crystal & space group & system & method & remark & result & measured \\
\hline
Mg₂SiGeO₆ & P1, No. 1 & +1.5% uniaxial deformation along [001], cell otherwise fixed & PBEsol & doubtful: it relaxed to a cell whose proportions differ from the given one's by over 8% & direction-averaged hole mass mh (harmonic mean) 1.438 m₀; energy difference ΔE with respect to the unstrained lattice 1.274 meV atom⁻¹; longitudinal stress in uniaxial tension (+) or compression (−) 2.944 GPa & - \\
Ag3MnSc3S8 & R-3m & - & r2SCAN & - & computed energy band gap 0.36 eV & - \\
SnMoF₆ & C2/m, No. 12 & - & r²SCAN+U & - & heat of formation -2.56 eV per atom & - \\
Ti5InGa2 & I4/mcm & neutral In-on-Ti antisite (11-fold site), 32-atom cell, from the pure elements & r2SCAN & - & energy of formation 0.47 eV & - \\
FeAsS & P21/c & at 600 K & r2SCAN & - & lattice component of thermal conductivity (κl) 14 W m⁻¹ K⁻¹; lattice thermal conductivity κ_pure of isotopically pure material 14 W m⁻¹ K⁻¹; phonon thermal conductivity κph in grains of size 100 nm 8.9 W m⁻¹ K⁻¹; lattice thermal diffusivity 4.9 mm²/s; constant-volume heat capacity 2.79 MJ/(m³ K); heat-capacity-weighted anharmonic linewidth (% of frequency) 0.60 & - \\
B2 PdAl & - & biaxial ε∥ = +0.8%, (001) plane & PBEsol & - & electronic density of states near the Fermi level (within about 0.2 eV) 0.316 states/eV per atom; avg. Fermi velocity vF 10.44 10⁵ m/s & - \\
Sr₂PtN₂ & I4/mmm, No. 139 & - & r2SCAN & - & basal-plane hole effective mass 1.4 m₀; hole effective mass along the c axis 0.36 m₀ & - \\
rhombohedral cuprous ferrite & - & - & r²SCAN+U+rVV10 & - & density 5.56 g/cm^3; decomposition energy (negative if stable) 23 meV atom⁻¹ & density 5.41 g/cm³ (delafossite) \\
CsLiCu₂Br₄ & I222, No. 23 & +1% uniaxial deformation along [100], cell otherwise fixed & r2SCAN & - & lowest zone-center optical phonon frequency (negative if imaginary) 15.74 cm-1; mean electronic dielectric constant ε∞ 2.991; n∞ (orientational average) 1.730 & - \\
TiNi₁₄Sn & P4/mmm, No. 123 & - & r2SCAN & - & volume magnetization μ0M 0.45 T; Fermi-level spin polarization -73 % & - \\
AgF2 & Pbcn & - & r²SCAN+rVV10 & - & hull distance 47 meV atom⁻¹; cohesive energy Ec 2.94 eV per atom; density 6.25 g/cm^3 & AgF2 (Pbca): density 5.942 g/cm³ (293 K) \\
SrCaRh₂Ge₂ & P4mm, No. 99 & - & r2SCAN & - & reflectance at 450 nm 36 %; reflectance at 550 nm 49 %; reflectance at 633 nm 52 %; reflectance at 650 nm 52 % & - \\
La7Zn & Fm-3m & - & r2SCAN & - & unscreened plasma frequency 3.13 eV; rms band velocity at the Fermi level 3.37 ×10⁵ m/s; figure of merit ρ0λ 18.1 ×10⁻¹⁶ Ω m² & - \\
manganese tetraphosphide & Cc, No. 9 & - & r2SCAN & - & hole–LO-phonon Fröhlich coupling αh 0.277; E_bind of the hole polaron 14 meV; effective mass of the hole polaron 1.5 m₀; average LO phonon energy 50 meV & - \\
La2ZrS5 & Pnma & - & PBE & - & a 11.581 angstrom; cell parameter along the b axis 8.227 angstrom; c lattice constant 7.441 angstrom & a = 11.478, b = 8.201, c = 7.38 Å (100 K, diffraction, on the paper's own axes) \\
Nb₂NiAl₃ & P6₃/mmc, No. 194 & - & LDA & - & electronic density of states near the Fermi level (within about 0.4 eV) 0.462 states/eV per atom & - \\